Within PBEsol, VCrMnSi(1 1 0) (space group No. 216) (4.0 Å slab) (remark: doubtful) is found to have a surface energy per unit area of 2.74 J/m2.

Sc6In2N (space group Fm-3m) was studied in r2SCAN, where its K$_0$ equals 81 GPa.

Within r2SCAN, the (010) surface of Y3Ge7 (space group Cmmm) (ending in Y over Ge and, on the other side, ending in 2 Ge over YGe) is found to have a mean surface energy γ of 0.88 J/m2 and an average of the principal surface stresses (mean of both faces, tension positive) of 1.5 N/m.

Within r2SCAN+U, Cs2NpBr5Cl (space group I4mm) is found to have a closest Np–Cl contact distance of 2.60 Å, a closest Np–Br contact distance of 2.77 Å and a closest Cs–Br contact distance of 3.93 Å.

Fe5Ga10Ge (space group P2/m) was studied in r2SCAN, where its mass density equals 7.02 g/cm^3 and its E$_{coh}$ equals 3.49 eV atom⁻¹.

V3Si5C8 (space group P3m1) was studied in MACE-MPA-0 (machine-learned potential), where its c$_{44}$ equals 70.27 GPa, its isotropic Poisson ratio (VRH) equals 0.292, its polycrystalline longitudinal sound velocity equals 8.975 km s⁻¹, its polycrystalline transverse sound velocity equals 4.861 km s⁻¹ and its Debye temperature derived from elastic moduli equals 726.6 K.

La6Sn2ON (space group Fm-3m) was studied in BLYP, where its E$_f$ equals -1.31 eV atom⁻¹.

Within HSE06, electrons trapped by the film itself in amorphous As2Se3 (mean over sites) (remark: this method missed its lab check; a learned potential made the glass; only 3 of 6 sites gave a value) is found to have a vertical (Franck–Condon) -1 → 0 transition level above the VBM of 0.49 eV and a vertical transition level (-1 → 0), depth below the conduction band minimum of 1.35 eV.

Li$_9$BiSb$_2$ (space group No. 71) (-1.5% (001) biaxial strain) was studied in PBEsol (remark: without LO-TO splitting), where its highest-frequency Γ mode without LO–TO splitting equals 406 cm⁻¹.

The 237Np Mössbauer spectrum of Tl3Ce3NpS8 (space group R-3m) was studied in r2SCAN+rVV10, where its neptunium isomer shift referenced to NpAl$_2$ equals -1 mm/s.

Within r2SCAN, MgCu6Al6 (space group Immm) is found to have a L* value of 84, an a* value of 0.00, a yellowness (b*) of -4 and a CIE 1976 a,b chroma of 4.

Within anisotropic Eliashberg theory in r2SCAN, KCo$_2$P$_2$ (space group No. 139) is found to have a superconducting transition temperature from anisotropic Eliashberg theory in r2SCAN, including any correction for spin-orbit coupling of 0.0 K.

TiCrFeAl (space group No. 216) was studied in r2SCAN, where its magnetic ordering (Curie) temperature equals 1350 K, its magnetic transition temperature (MFA) equals 1640 K, its θ$_{CW}$ equals 1640 K, its magnon band width equals 375 meV, its spin wave stiffness D equals 955 meV Å² and its A$_{exch}$ equals 22 pJ/m.

Within r2SCAN, YAg2Zn3 (space group P6/mmm) is found to have a reflectance at 450 nm of 41 %, a reflectance at 550 nm of 50 %, a reflectance at 633 nm of 65 % and a reflectance at 650 nm of 66 %.

t-HfO$_2$(101) with a PtS$_2$(0001) overlayer was studied in r2SCAN+rVV10 with HSE06 band edges, where its hole barrier from PtS$_2$ into HfO$_2$ equals 1.77 eV and its electron barrier from HfO$_2$ into PtS$_2$ equals -3.33 eV.

Within r2SCAN with HSE06 band edges, a substitutional F impurity at the Se site (FSe) in PdSe (space group No. 135) (8g site at (0.4, 0.9, 0.25)) (remark: further charges may be stable) is found to have a (0/+) thermodynamic transition level above the valence band edge of 0.91 eV and a (0/+) thermodynamic transition level below the conduction band edge of 0.01 eV.

LaCoO3 (space group R-3c) was studied in r2SCAN+U, where its closest Co–O contact distance equals 1.93 Å and its closest La–O contact distance equals 2.44 Å.

Within r2SCAN, Ni$_3$VTe$_2$Se$_2$ (space group No. 35) is found to have a principal component of the electric field gradient at the vanadium site of 0.46 ×10²¹ V/m², a vanadium electric field gradient (EFG) asymmetry parameter of 0.45, a magnitude of e²qQ/h at the V site of 0.583 MHz, a highest nuclear quadrupole resonance frequency of vanadium of 0.122 MHz, a principal component of the electric field gradient at the tellurium site of -15.2 ×10²¹ V/m² and a tellurium electric field gradient (EFG) asymmetry parameter of 0.18.

Sr$_3$YCoO$_6$ (space group No. 167) was studied in r2SCAN+U, where its E$_f$ equals -2.89 eV atom⁻¹.

Within r2SCAN, rutile MgF$_2$(2 1 0) (space group No. 136) is found to have a surface energy per unit area of 0.93 J/m2.

BiRuO4 (space group Pc) was studied in r2SCAN and PBEsol+U, where its frequency ω of the strongest infrared-active mode equals 479 cm⁻¹, its integrated molar absorption coefficient of the strongest IR band equals 2282 km/mol, its sum of infrared (IR) band intensities equals 12765 km/mol and its max. polar LO freq. equals 709 cm⁻¹.

Within r2SCAN0, Lu$_2$ZrO$_5$ (space group No. 36) is found to have a total magnetic moment per atom of 0.00 Bohr magnetons per atom.

C$_{14}$H$_{12}$CdN$_8$S$_2$(0 0 1) (space group No. 2) (S termination above C and, on the other side, H termination above N) was studied in r2SCAN+rVV10, where its mean surface energy γ equals 0.23 J/m2 and its average of the principal surface stresses (mean of both faces, tension positive) equals 0.1 N/m.

Within HSE06, In vacancy in wolframite InTaO4 (space group P2/c) (remark: further charges may be stable) is found to have a (+/2+) thermodynamic transition level above the valence band edge of 1.26 eV, a (+/2+) thermodynamic transition level below the conduction band edge of 4.04 eV, a (-/+) thermodynamic transition level above the valence band edge of 1.55 eV, a (-/+) thermodynamic transition level below the conduction band edge of 3.75 eV, a (3-/-) thermodynamic transition level above the valence band edge of 1.62 eV and a (3-/-) thermodynamic transition level below the conduction band edge of 3.68 eV.

CuCrO2 (space group C2/m) was studied in r2SCAN+U, where its E$_{hull}$ equals 0.0 meV atom⁻¹ and its mass density equals 5.62 g/cm^3.

Within r2SCAN, Pd$_8$InSn$_2$ (space group No. 12) is found to have an E$_f$ of -0.46 eV atom⁻¹.

titanium-copper glass (50 at.% Ti and 50 at.% Cu) was studied in r2SCAN (remark: a learned potential made the glass; this method failed its lab check), where its combined electronic and vibrational thermal conductivity at 100 K equals 1.90 W/m·K, its combined electronic and vibrational thermal conductivity at 150 K equals 2.67 W/m·K, its combined electronic and vibrational thermal conductivity at 200 K equals 3.38 W/m·K, its combined electronic and vibrational thermal conductivity at 250 K equals 4.06 W/m·K, its combined electronic and vibrational thermal conductivity at 400 K equals 6.11 W/m·K and its combined electronic and vibrational thermal conductivity at 500 K equals 7.51 W/m·K.

Within LDA, AgInTe$_2$ (space group No. 115) is found to have a volume per atom of 31.6 Å³/atom. As measured, AgInTe2 (I-42d) has a volume of 33.02 Å³/atom (diffraction).

cristobalite-type GeO$_2$(1 0 0) (space group No. 92) (12.5 Å slab) was studied in LDA, where its valence band maximum below the vacuum level equals 8.27 eV.

Within r2SCAN, CaLa$_3$C$_6$ (space group No. 161) is found to have a total magnetic moment per atom of 0.00 Bohr magnetons per atom.

a Ta$_3$Ti electrode on a-ZrO$_2$ was studied in r2SCAN (remark: a learned potential made the glass; this method failed a lab check: effective work function on HfO₂), where its metal gate effective work function equals 3.833 eV.

Within HSE06, a disordered solid solution of Sr$_{0.267}$Ba$_{0.733}$S$_3$ (space group No. 113) is found to have a calculated band-gap energy (incl. SOC) of 2.48 eV and a calculated bowing parameter b of the energy gap of -0.01 eV.